- CrClF2 (I41/amd), transition: Néel: r2SCAN+U fit to orders Curie-Weiss temperature by the fit to orders -46 K, magnon bandwidth by the fit to orders 26 meV, magnon speed by the fit to orders 5.8 km/s
- tetragonal RbCoO2 (rubidium cobalt oxide) (I-42d), transition: Néel: r2SCAN+U fit to orders Curie-Weiss temperature by the fit to orders -1448 K, magnon bandwidth by the fit to orders 150 meV, magnon speed by the fit to orders 47.4 km/s
- monoclinic Cd3Mn2O5 (cadmium manganese oxide) (C2/m), transition: Néel: r2SCAN+U fit to orders Curie-Weiss temperature by the fit to orders -79 K
- tetragonal CrSI (P42/mmc), transition: Curie: r2SCAN+rVV10 fit to orders Curie-Weiss temperature by the fit to orders 262 K, magnon bandwidth by the fit to orders 70 meV, spin-wave stiffness by the fit to orders 58 meV Å²
- tetragonal CrSBr (chromium sulfide bromide) (P42/mmc), transition: Curie: r2SCAN fit to orders Curie-Weiss temperature by the fit to orders 262 K, magnon bandwidth by the fit to orders 66 meV, spin-wave stiffness by the fit to orders 26 meV Å² [experimental value: CrSBr (Pmmn): highest magnon energy 45 meV (roughly, by inelastic neutron scattering, on single crystals)]
- HgBeCrF4 (P4/n), transition: Néel: r2SCAN+U fit to orders Curie-Weiss temperature by the fit to orders -400 K
- tetragonal CoFe2O2F4 (P42/mnm), transition: Néel: r2SCAN+U fit to orders Curie-Weiss temperature by the fit to orders -356 K, magnon bandwidth by the fit to orders 59 meV, magnon speed by the fit to orders 11.7 km/s
- Mn3SeS2 (Immm), transition: Néel: r2SCAN fit to orders Curie-Weiss temperature by the fit to orders -552 K
- monoclinic BaMnFeOSe2 (P21/m), transition: Néel: r2SCAN fit to orders Curie-Weiss temperature by the fit to orders -1093 K
- rambergite (manganese sulfide): r2SCAN+rVV10 fit to orders Curie-Weiss temperature by the fit to orders -1285 K [experimental value: Curie-Weiss temperature -938 K (γ)]
- orthorhombic VO (vanadium monoxide) (Pbcm), transition: Néel: r2SCAN+U fit to orders Curie-Weiss temperature by the fit to orders -2755 K
- rock-salt cobalt(II) oxide, transition: Néel: r2SCAN+U fit to orders Curie-Weiss temperature by the fit to orders -198 K, magnon bandwidth by the fit to orders 68 meV, magnon speed by the fit to orders 19.7 km/s [experimental value: Curie-Weiss temperature -330 K (fcc magnetic ion lattice)]